Q: What does DFT (PBEsol) give for Sr2PbO3 (space group Immm, orthorhombic)?
A: The θD from elastic constants is 316.3 K.

Q: What does DFT (PBEsol) give for marcasite-type iron diselenide?
A: The θD from elastic constants is 486.0 K.
In experiments on it, the Debye temperature is 366 K (calorimetric, near 0 K, from T^3 law).

Q: What does DFT (PBEsol) give for SrMgSi (space group P-6m2)?
A: The θD from elastic constants is 319.4 K.

Q: What does DFT (PBEsol) give for ZrHfC (space group R3m, rhombohedral)?
A: The θD from elastic constants is 367.6 K.

Q: What does DFT (PBEsol) give for HfWN2 (space group P-6m2)?
A: The θD from elastic constants is 556.4 K.

Q: What does DFT (PBEsol) give for WP (tungsten phosphide) (space group I41md, tetragonal)?
A: The θD from elastic constants is 431.9 K.
As measured, WP (Pnma) has a Debye temperature of 472 K (single crystal, calorimetric, low-temperature specific heat).

Q: What does PET-OMAD-S (machine-learned potential) give for B3PAsSb (space group Imm2, orthorhombic)?
A: The θD from elastic constants is 589.8 K.

Task: estimate the DFT (PBEsol) result for SnSi5 (space group I-4m2, tetragonal).
Answer: θD from elastic constants 463.6 K

Task: estimate the DFT (PBEsol) result for Mo2CGe (space group P-6m2, hexagonal).
Answer: θD from elastic constants 581.6 K

Q: What does DFT (PBEsol) give for PdSiGe (space group I-4m2, tetragonal)?
A: The θD from elastic constants is 163.5 K.

Q: What does DFT (r2SCAN) give for IrCu (space group P-6m2, hexagonal)?
A: The θD from elastic constants is 336.2 K.

Q: What does DFT (PBEsol) give for ordered Ta0.5Nb0.5C (space group P-3m1, trigonal)?
A: The θD from elastic constants is 586.0 K.

Q: What does DFT (PBEsol) give for lonsdaleite (C) (space group P63/mmc)?
A: The θD from elastic constants is 2241 K.
Experiment gives C (Fd-3m) a Debye temperature of 2250 K (compiled low-temperature limit).

Task: estimate the DFT (PBEsol) result for WNbCSi (space group P3m1, trigonal).
Answer: θD from elastic constants 441.2 K

Q: What does PET-OMAD-S (machine-learned potential) give for ordered Cs0.25Li0.75F (space group Pm-3m, cubic)?
A: The θD from elastic constants is 337.2 K.

Q: What does Stillinger-Weber (force field) give for zinc-blende cadmium sulphide (space group F-43m, cubic)?
A: The θD from elastic constants is 331.6 K.
In experiments on CdS (P63mc), the Debye temperature is 219 K.